Computed values

r2SCAN+rVV10 gives triclinic C10H12Nd2O14 (space group P-1, triclinic) a volume of 9.7 Å³ per atom. Measurements on C10H12Nd2O14 (P-1) find a volume of 10.14 Å³/atom (291 K, diffraction).